{"formula": "Ti2TaAl3", "sg": "Pmmm, #47", "xc": "DFT-LDA", "theoretical band gap [eV]": 0.00}
{"formula": "wolframite-type GaTaO4", "sg": "P2/c", "case": "-1% biaxial strain in the (010) plane", "xc": "HSE06 hybrid DFT", "theoretical band gap [eV]": 5.24, "experiment": "unstrained GaTaO4 (P2/c): band gap 4.61 eV (powder, diffuse reflectance)"}